DFT results

The (010) surface of PdNiGeSi (space group Pmc21) (6.1 Å film) was studied in DFT-PBE, where its near-Fermi-level density of states (DOS, window half-width ≈ 0.2 eV) equals 0.532 states/eV per atom.
MoN<sub>2</sub>W (space group Pmm2, #25) was studied in PET-OMat-S (machine-learned potential), where its bulk modulus B equals 353 GPa.
sulvanite-type Cu3TaSe4 (space group P-43m) was studied in DFT-HSE06, where its computed min. direct gap equals 3.09 eV, its crystal density equals 6.01 g/cm^3 and its energy above the lowest-energy combination of other phases equals -127 meV atom⁻¹.
CoCu2Ga6 (space group Immm) was studied in DFT-r2SCAN, where its net magnetization equals 0.00 Bohr magnetons per atom.
Within r2SCAN+U, Br<sub>4</sub>CrTl<sub>2</sub> (space group Cmce, #64) is found to have a computed min. direct gap of 1.14 eV.
Within PBEsol with the coupling to phonons, BiPtTe (space group P3m1, #156) is found to have a Sommerfeld constant γ of 5.32 mJ/(mol K²).
niobium arsenide (NbAs) (space group P-6m2, #187) was studied in DFT-PBEsol (remark: without LO-TO splitting), where its highest phonon wavenumber at q = 0 (without LO–TO splitting) equals 267 cm^-1. In experiments on NbAs (non-centrosymmetric body-centred tetragonal (NbAs type), I41md), the highest zone-centre phonon is 268.2 cm⁻¹ (single crystal, 300 K, polarized micro-Raman).
Within DFT-r2SCAN, wurtzite-derived N<sub>3</sub>PZn<sub>2</sub> is found to have a r2SCAN harmonic volumetric specific heat at 298 K of 2.63 MJ/(m³·K).
Li3Ca4Zn5 (space group P-6m2) was studied in DFT-r2SCAN, where its net magnetization equals 0.00 Bohr magnetons per atom.
N substituting for C in Nb2C (space group P-3m1) (under -1% of biaxial strain in the (0001) plane, 25% N) was studied in revPBE, where its near-Fermi-level density of states (DOS, window half-width ≈ 0.4 eV) equals 0.437 states/eV per atom.
LaPb<sub>2</sub>Pd (space group P4/mmm, #123) was studied in rSCAN, where its near-Fermi-level density of states (DOS, window half-width ≈ 0.4 eV) equals 0.573 states/eV per atom.
Within optB88-vdW, PdAu (space group P-6m2) is found to have a near-Fermi-level density of states (DOS, window half-width ≈ 0.2 eV) of 0.586 states/eV per atom and an average electron speed at the Fermi level of 5.582 10⁵ m/s.